{"formula": "ordered AlAs₀.₅P₀.₅", "sg": "P-4m2, tetragonal", "xc": "DFT (r2SCAN)", "minimum Al–P interatomic distance [Å]": 2.39, "minimum Al–As interatomic distance [Å]": 2.44}
{"formula": "YRh₃", "sg": "P6₃/mmc, hexagonal", "xc": "DFT (r2SCAN)", "shear modulus [GPa]": 69.4, "tensile modulus [GPa]": 185, "Poisson's ratio ν": 0.33, "mass density [g/cc]": 9.65, "B [GPa]": 181, "universal elastic anisotropy index": 0.22}
{"formula": "K₂LiSbI₆", "sg": "R3, rhombohedral", "xc": "r2SCAN+rVV10", "avg. Bader charge (K) [e]": 0.85, "avg. Bader charge (Li) [e]": 0.91, "avg. Bader charge (Sb) [e]": 1.09, "avg. Bader charge (I) [e]": -0.62}
{"formula": "YbB₂C", "sg": "P4₂/mbc, tetragonal", "xc": "DFT (r2SCAN)", "EFG tensor eigenvalue V_zz for C [×10²¹ V/m²]": 1.90, "carbon electric field gradient (EFG) asymmetry parameter": 0.12}
{"formula": "BaPt", "sg": "P6₃/mmc, hexagonal", "case": "(10-10)-oriented surface", "xc": "DFT (r2SCAN)", "remark": "on (10−10), S next to Ba, H to Pt", "r2SCAN final-state (FS) energy of H₂S split into neighbouring adsorbates [eV]": -2.18}
{"formula": "Ti₆AuBi", "sg": "Pm-3, cubic", "xc": "DFT (r2SCAN)", "minimum Ti–Ti interatomic distance [Å]": 2.49, "minimum Ti–Au interatomic distance [Å]": 2.88, "minimum Ti–Bi interatomic distance [Å]": 2.93}
{"formula": "MgZrIrCu", "sg": "F-43m, cubic", "xc": "DFT (r2SCAN)", "mean Mg Bader volume [Å3]": 5.3, "mean Zr Bader volume [Å3]": 13.4, "mean Ir Bader volume [Å3]": 28.9, "mean Cu Bader volume [Å3]": 17.5}
{"formula": "ZrAu₃", "sg": "Pmmn, orthorhombic", "xc": "DFT (r2SCAN)", "bulk modulus B_0 [GPa]": 159}
{"formula": "tetragonal IrO₂ (100)/rhombohedral RbDyO₂ (0001) stack", "xc": "r2SCAN+rVV10", "minimum interfacial distance [Å]": 2.84, "interface dipole [eV]": 4.80}
{"formula": "CuZn₂AlTe₄", "sg": "I-42m, tetragonal", "xc": "DFT (r2SCAN)", "powder SHG coefficient [pm/V]": 38.9, "largest nonlinear optical coefficient d with fundamental and second harmonic polarised in the same direction [pm/V]": 53.2, "Miller coefficient [pm/V]": 0.103}
{"formula": "Sr2ZnSi2O7", "sg": "P-421m", "case": "Al on Si's site, in the growth that favours it most", "xc": "r2SCAN with HSE06 band edges", "remark": "further charges may be stable", "formation energy (charge +1, Fermi level at VBM) [eV]": 1.89, "formation energy (charge 0, Fermi level at VBM) [eV]": 1.60, "formation energy (charge -1, Fermi level at VBM) [eV]": 3.19}
{"formula": "In₂AlGaSbAs₃", "sg": "Cm, monoclinic", "xc": "DFT (r2SCAN)", "frequency of the lowest Γ-point optical mode (negative values denote imaginary frequencies) [cm^-1]": 63.25}
{"formula": "Cs₂BiTe₃", "sg": "Cmcm, orthorhombic", "xc": "r2SCAN+rVV10", "band center ε_5s − E_F of occupied Te states [eV]": -10.88, "5p orbital population per Te atom (occupied states)": 4.7, "band center ε_5p − E_F of occupied Te states [eV]": -2.32}
{"formula": "CaMnN₃", "sg": "Cmcm, orthorhombic", "xc": "DFT (r2SCAN)", "R(450 nm) [%]": 38, "R(550 nm) [%]": 51, "R(633 nm) [%]": 46, "R(650 nm) [%]": 44}
{"formula": "Zr₅Ge₃", "sg": "P6₃/mcm, hexagonal", "xc": "hybrid DFT (HSE06)", "net magnetic moment μ [Bohr magnetons per atom]": 0.00}
{"formula": "V2MnFe", "sg": "Fm-3m", "xc": "DFT (r2SCAN)", "remark": "may be wrong, to judge by measurements", "Curie temp. [K]": 2610, "molecular-field ordering temperature [K]": 3270, "Curie-Weiss temperature θ_CW [K]": -5290, "bandwidth of spin-wave excitations [meV]": 875}
{"formula": "Ba₂Ca(HPO₄)₂(H₂PO₄)₂", "sg": "P2₁/c, monoclinic", "xc": "DFT (r2SCAN)", "n-type DOS effective mass [m_e]": 0.49, "effective density of states at the conduction band edge at 300 K [cm^-3]": 8.7e+18, "energy offset of the second conduction band from the first [eV]": 0.84, "effective hole mass [m_e]": 15, "density of states effective mass of holes [m_e]": 16, "effective DOS N_v (T = 300 K) [cm^-3]": 1.6e+21}
{"formula": "YNi₃Al₂", "sg": "P6/mmm, hexagonal", "xc": "DFT (r2SCAN)", "ε_2^inter(3 eV)": 9.9, "ε_2^inter(5 eV)": 6.5}
{"formula": "amorphous germanium silicon zinc titanium oxide (Ge₀.₇₃Si₀.₁₁Zn₀.₁Ti₀.₀₆O₁.₉)", "xc": "r2SCAN+rVV10", "remark": "a learned potential made the glass; this method failed its lab check; its conductivities tend to be low", "vibrational thermal conductivity at 600 K in the Allen–Feldman model [W/m-K]": 0.693}
{"formula": "Hf₂FeCo₂IrAl₂", "sg": "P-4m2, tetragonal", "xc": "DFT (r2SCAN)", "Hf 5d projected DOS at the Fermi level (states/eV per Hf atom)": 0.19, "Fe 3d projected DOS at the Fermi level (states/eV per Fe atom)": 0.42, "Co 3d projected DOS at the Fermi level (states/eV per Co atom)": 0.24, "Ir 5d projected DOS at the Fermi level (states/eV per Ir atom)": 0.18, "Al 3p projected DOS at the Fermi level (states/eV per Al atom)": 0.15}
{"formula": "Mg₂HgZnTeSe₃", "sg": "Pmm2, orthorhombic", "xc": "DFT (LDA)", "calculated band gap E_g [eV]": 0.87}
{"formula": "ordered Hg₀.₅Zn₀.₅Te", "sg": "Pmn2₁, orthorhombic", "xc": "r2SCAN+SOC", "remark": "The undoped crystal's own electrons and holes change the coefficient by 10 μV/K or more up to 10¹⁸ per cm³ at 600 K and up to 10¹⁹ at 900 K, and the second set's often at heavier doping and lower temperature too. Those values, of which some even have their sign reversed, hang on the gap, and on giving electrons and holes the same relaxation time. r2SCAN usually makes a gap too narrow. HSE06 gives these bands a gap of 0.72 eV", "Seebeck coefficient S_c of the undoped material at 300 K [μV K⁻¹]": -547, "Seebeck coefficient S_c of the undoped material at 600 K [μV K⁻¹]": -283, "Seebeck coefficient S_c of the undoped material at 900 K [μV K⁻¹]": -193}
{"formula": "LaPO4", "sg": "I41/amd", "xc": "DFT (r2SCAN)", "shear modulus [GPa]": 36.0, "tensile modulus [GPa]": 98.4, "Poisson's ratio ν": 0.37, "mass density [g/cc]": 4.69, "B [GPa]": 118, "universal elastic anisotropy index": 12, "experiment": "LaPO4 (P21/c): shear modulus = 51 GPa (polycrystal), Young's modulus = 133 GPa (polycrystal); LaPO4 (monazite, P21/c): Poisson's ratio = 0.28, density = 5.08 g/cm³ (calculated from cell), bulk modulus = 99 GPa"}
{"formula": "Sc₃IrGa₃Si₂", "sg": "P-62m, hexagonal", "xc": "DFT (r2SCAN)", "remark": "metallic, and in good metals electrons carry most of the heat", "bulk/shear modulus ratio": 1.51, "longitudinal sound velocity v_L [km s⁻¹]": 5.89, "transverse acoustic velocity [km s⁻¹]": 3.49, "v_m [km s⁻¹]": 3.87, "Debye temperature θ_D [K]": 449, "glass limit of κ_lat [W/m-K]": 1.1}